Sr3MnN3 (P63/m) (-1% biaxial strain in the (0001) plane) was studied in DFT-PBEsol, where its average volume per atom equals 18.3 A^3/atom. Within rVV10, LiC$_{2}$N$_{3}$ (Cmcm, orthorhombic) is found to have an average volume per atom of 11.2 A^3/atom. Within DFT (r2SCAN), Al$_{5}$GeSe$_{4}$ (P$\bar{3}$m1, trigonal) is found to have an average volume per atom of 25.5 A^3/atom. Within DFT (r2SCAN), Ba$_{5}$Pt$_{2}$In (Immm, orthorhombic) is found to have an average volume per atom of 39.4 A^3/atom. InNi4Tm (F-43m, no. 216) was studied in DFT (r2SCAN), where its average volume per atom equals 13.9 A^3/atom. Experiment gives InNi4Tm (F-43m) a volume of 14.25 Å³/atom (diffraction). V$_{6}$AuSn (Amm2, orthorhombic) was studied in DFT (r2SCAN), where its average volume per atom equals 15.2 A^3/atom. HgZn4Te5 (R3m) (+1.5% uniaxial strain along [1-100]) was studied in vdW-DF-C09, where its average volume per atom equals 29.3 A^3/atom. BaSr2Zn3O6 (C2) (at 6 GPa) was studied in DFT (r2SCAN), where its average volume per atom equals 14.8 A^3/atom. D022 VNi3 (I4/mmm) was studied in optB86b-vdW, where its average volume per atom equals 11.0 A^3/atom. In the lab, it shows a volume of 11.31 Å³/atom (diffraction). BePo (F-43m) was studied in HSE06+D3, where its average volume per atom equals 23.6 A^3/atom. Within DFT (LDA), MnAl (Pm$\bar{3}$m, cubic) (noncollinear tetrahedral spin configuration) is found to have an average volume per atom of 12.0 A^3/atom. Within hybrid DFT (HSE06), Ag$_{15}$P$_{4}$S$_{16}$Cl$_{3}$ (I$\bar{4}$3d, cubic) ((110) in-plane biaxial strain of -1.5%) is found to have an average volume per atom of 22.0 A^3/atom. Experimentally, unstrained Ag15P4S16Cl3 (I-43d) has a volume of 21.49 Å³/atom (diffraction). Ti$_{2}$VSiP$_{5}$ (P2$_{1}$2$_{1}$2$_{1}$, orthorhombic) was studied in r²SCAN+rVV10, where its average volume per atom equals 13.7 A^3/atom. Mg3TeS2 (Cmc21) was studied in AM05, where its average volume per atom equals 26.5 A^3/atom. WMoSi4 (P4/nmm) was studied in PET-OMat-S (machine-learned potential), where its average volume per atom equals 13.6 A^3/atom. Within r²SCAN+rVV10, FrTl$_{2}$IF$_{2}$ (P2$_{1}$/m, monoclinic) is found to have an average volume per atom of 31.0 A^3/atom. Within HSE12s+SOC, In$_{4}$BAs$_{2}$PSb$_{2}$ (Cm, monoclinic) is found to have an average volume per atom of 26.6 A^3/atom. Within WC, NaSnAs (P3m1, trigonal) is found to have an average volume per atom of 27.2 A^3/atom. Zr3FeSi3 (C2/m) was studied in DFT (r2SCAN), where its average volume per atom equals 16.7 A^3/atom. TaVRh$_{2}$ (P4/mmm, tetragonal) was studied in DFT (r2SCAN), where its average volume per atom equals 14.6 A^3/atom. In$_{4}$BaAs$_{2}$ (R$\bar{3}$m, rhombohedral) was studied in DFT-PBEsol, where its average volume per atom equals 26.7 A^3/atom. Within DFT (r2SCAN), Hf$_{3}$AlN (Cmcm, orthorhombic) is found to have an average volume per atom of 16.6 A^3/atom. Ca$_{4}$RhPd$_{3}$ (P4/mmm, tetragonal) was studied in DFT (r2SCAN), where its average volume per atom equals 20.9 A^3/atom. Y2SnGe (C2/m) (4 + 4 superlattice) was studied in hybrid DFT (HSE06), where its average volume per atom equals 25.0 A^3/atom.